In the lab, Na2Y2B2TeO10 (P21/c) shows a density of 4.339 g/cm³ (calculated from X-ray cell, X-ray diffraction). r²SCAN predicts that Na2Y2B2TeO10 [P21/c] has a shear modulus of 47.4 GPa, an elastic modulus (E) of 124 GPa, a negative ratio of transverse to axial strain of 0.31, a calculated density of 4.32 g/cm³, a bulk modulus −V(∂P/∂V) of 105 GPa and a universal anisotropy index A^U of 0.64.

r2SCAN+rVV10 with HSE06 band edges gives BaTiF₆(11-20) on a BaMg₂Sb₂(0001) substrate a valence-band edge of BaTiF₆ above that of BaMg₂Sb₂ of -6.30 eV and a conduction-band edge of BaTiF₆ above that of BaMg₂Sb₂ of -0.82 eV.

When As2S3 (P21/c) is measured, the volume is 23.14 Å³/atom (diffraction). r2SCAN+D3(BJ) gives orpiment (arsenic(III) sulfide) [P2₁/c] a volume per atom of 23.6 Å³/atom.

r²SCAN predicts that La₃Au [Pnma] has a calculated bandgap of 0.00 eV.